First-principles data

1. Cd7Se2Te5 [R3m]: HSE06 hybrid DFT calculated maximum bandgap in the neighbourhood of the Fermi energy 1.104 eV, calculated energy gap between occupied and unoccupied states 1.104 eV [observed: Cd7Se2Te5 (alloy, F-43m): band gap 1.39 eV (film, 295 K, band-edge)]
2. Au2Pd3Mn3 [#47]: r2SCAN meta-GGA density of states at the Fermi energy 0.21 per eV per atom